DFT results

We ran r²SCAN+rVV10 on HfGeTe4 (space group Cmc21) (at 600 K) and found that its phonon thermal conductivity is 1.6 W m⁻¹ K⁻¹, its κL (isotopically pure) is 1.6 W m⁻¹ K⁻¹, its κph with boundary scattering for 100 nm grains is 1.2 W m⁻¹ K⁻¹, its phonon thermal diffusivity Dph is 1.2 mm²/s, its CV/V is 1.39 MJ/(m³ K) and its heat-capacity-weighted anharmonic linewidth-to-frequency ratio in percent is 2.9. We ran r²SCAN+U+rVV10 on CsTlCo₂Cl₆ (space group C2/c, monoclinic) and found that its Co–Cl nearest-neighbor distance is 2.23 Å, its Tl–Cl nearest-neighbor distance is 3.06 Å and its Cs–Cl nearest-neighbor distance is 3.51 Å. We ran r2SCAN on Au2PdGa (space group P4/mmm) and found that its formation enthalpy is -0.23 eV atom⁻¹. We ran r²SCAN+D4 on rock-salt PbSe and found that its cell volume per atom is 29.1 Å³/atom. In experiments on it, the volume is 28.71 Å³/atom (diffraction). We ran r²SCAN+U on RbNaMoF₆ (space group P3̄1c, trigonal) and found that its main component Vzz of the EFG tensor at F is 7.45 ×10²¹ V/m² and its EFG asymmetry parameter η at the F site is 0.49. When LiTlSe2 (space group I-42d) is calculated with r²SCAN+SOC, the split-off energy Δso is 0.38 eV, the VB spin splitting is 0.00 meV, the valence-band spin-splitting coefficient α is 0.06 eV Å, the spin-splitting energy ΔE (CB) is 0.00 meV and the linear spin-splitting coefficient of the conduction band is 0.10 eV Å. We ran r²SCAN+U on BaCaCrF₇ (space group P2₁/c, monoclinic) and found that its valence-band separation Ev1 − Ev2 within the VBM spin channel is 0.00 eV and its splitting between the highest spin-up and highest spin-down valence states is 1.60 eV. We ran r2SCAN on Sr₂Au₆Sn₃ (space group P6̄2m, hexagonal) and found that its mean Bader charge on strontium atoms is 1.47 e, its mean Bader charge on gold atoms is -0.69 e and its mean Bader charge on tin atoms is 0.40 e. When the (201) surface of TaPdPt2 (space group P21/m) is calculated with r2SCAN, the work function Φ is 4.98 eV. We ran r2SCAN on ZnVAlO4 (space group Imma) (spins alternating (110) planes) and found that its N(E) within ~0.4 eV of EF is 0.411 states/eV per atom and its maximum local spin moment is 1.784 μB. We ran HSE06 on Hf5Mg (space group P4/mmm) and found that its formation enthalpy is 0.08 eV atom⁻¹. When Pt₂InSn₂ (space group P6₃/mmc, hexagonal) is calculated with r2SCAN, the mean Bader charge on platinum atoms is -1.16 e, the mean Bader charge on indium atoms is 0.79 e and the mean Bader charge on tin atoms is 0.76 e. When BaAcAg4 (space group P6/mmm) is calculated with r2SCAN, the main component Vzz of the EFG tensor at Ag is 8.14 ×10²¹ V/m² and the EFG asymmetry parameter η at the Ag site is 0.00. When SrCa₂O₃ (space group P3̄m1, trigonal) is calculated with r2SCAN, the one-dimensional rms displacement of Sr atoms at 0 K is 0.037 Å, the one-dimensional rms displacement of Ca atoms at 0 K is 0.045 Å and the one-dimensional rms displacement of O atoms at 0 K is 0.059 Å. When Al₀.₇₆Hf₀.₁₇Si₀.₀₇O₁.₄₃N₀.₁₂ glass is calculated with r²SCAN+rVV10 (remark: a learned potential made the glass; this method failed its lab check; its conductivities tend to be low), the AF thermal conductivity at 300 K is 1.12 W m⁻¹ K⁻¹ and the heat diffusivity at 300 K is 0.452 mm²/s. When CdGa₄P₄Se (space group R3m, rhombohedral) (under uniaxial strain of +0.5% in the [0001] direction) is calculated with r2SCAN, the lowest zone-center optical phonon frequency (negative if imaginary) is 37.76 cm^-1, the mean electronic dielectric constant ε∞ is 9.051 and the direction-averaged n(0) is 3.009. When NiTi2O5 (space group Cmcm) (at 600 K) is calculated with r²SCAN+U, the cubic anharmonic force as a percentage of the harmonic force at classical thermal displacements is 20, the 4ph percentage of the scattering rate of heat-carrying modes is 13 and the off-diagonal contribution to lattice thermal conductivity in percent is 21. When ZrS2 (space group Fd-3m) is calculated with r2SCAN, the cell volume per atom is 23.8 Å³/atom. When YScTi₂Fe₆Al₂ (space group Pm, monoclinic) (double counting: fixed, bands: pbesol, kelvin: 600) is calculated with PBEsol+DMFT at 600 K with a fixed double counting, paramagnetic, the paramagnetic DMFT band gap is 0.0 eV, the DMFT quasiparticle mass enhancement m*/mb is 2.17, the linear specific-heat coefficient γ (DMFT, per f.u.) is 105.9 mJ/(mol K²), the largest long-lived local moment along one axis in paramagnetic DMFT is 1.03 μB and the largest equal-time local moment ⟨m_z²⟩^(1/2) from dynamical mean-field theory (DMFT) is 2.08 μB. When the (0001) surface of Zr3CN2 (space group P-3m1) (ending in half a plane of Zr over N) is calculated with r2SCAN, the mean in-plane tensile surface stress is -0.3 N/m. We ran r2SCAN on Pd12SiBi3 (space group P4/mmm) and found that its CIE 1976 lightness is 85, its CIE 1976 a* coordinate is -1, its b* is 2 and its C* value in CIELAB color space is 2. We ran r²SCAN+U on Mn₂ScO₆ (space group P3̄1m, trigonal) and found that its magnetic moment is 0.56 μ_B/atom. We ran PET-MAD-S 1.6+D3(BJ) (machine-learned potential) on Ga₄AlP₅ (space group R3m, rhombohedral) and found that its formation enthalpy is -0.56 eV atom⁻¹. We ran PBEsol on Nb₄W₅ (space group I4/mmm, tetragonal) (under uniaxial strain of +2.4% in the [110] direction) and found that its N(E) within ~0.2 eV of EF is 0.567 states/eV per atom, its E_strained − E_unstrained is 6.705 meV/atom and its applied uniaxial stress (σ > 0 for tension) is 5.235 GPa.